As measured, Co2FeGe (Heusler, Fm-3m, 16 atoms per cell) is found to have a cell volume V of 188.9 Å³.
As measured, TmBi2IO4 (P4/mmm, 8 atoms per cell, diffraction) is found to have a cell volume V of 144.1 Å³.
As measured, Th2Pd (CuAl2 type, I4/mcm, Z = 4) is found to have a cell volume V of 318.6 Å³.
ZrB2 (AlB2-type hexagonal (C32), P6/mmm, Z = 1, ceramic, X-ray diffraction) was studied experimentally, and its cell volume V equals 30.67 Å³.
As measured, YMg2 (P63/mmc, Z = 4, diffraction) is found to have a cell volume V of 305.7 Å³.
As measured, HoAuIn (P-62m, 9 atoms per cell, 1.5 K, neutron powder diffraction) is found to have a cell volume V of 193.9 Å³.
As measured, SrHCl (P4/nmm, Z = 2, diffraction) is found to have a cell volume V of 117 Å³.
As measured, HfOsP (ordered Fe2P type, P-62m, Z = 3) is found to have a cell volume V of 135.2 Å³.
As measured, C2H6ON7 (P21/c, 64 atoms per cell, 293 K, diffraction) is found to have a cell volume V of 585.8 Å³.
As measured, Li8GeO6 (P63cm, Z = 2, diffraction) is found to have a cell volume V of 281 Å³.
MnTe2O5 (P42/nbc, 64 atoms per cell, diffraction) was studied experimentally, and its cell volume V equals 1014 Å³.
BeO (wurtzite, P63mc, Z = 2, 298 K) was studied experimentally, and its cell volume V equals 27.61 Å³.
ScGa3 (cubic AuCu3-type, Pm-3m, 4 atoms per cell, powder X-ray diffraction) was studied experimentally, and its cell volume V equals 68.51 Å³.
As measured, TlI (CsCl type, Pm-3m, Z = 1) is found to have a cell volume V of 73.98 Å³.
Sm3SiS6Cl (Pnma, Z = 8, 293 K, diffraction) was studied experimentally, and its cell volume V equals 2033 Å³.
CoSe (NiAs type (B8), P63/mmc, Z = 2) was studied experimentally, and its cell volume V equals 60.03 Å³.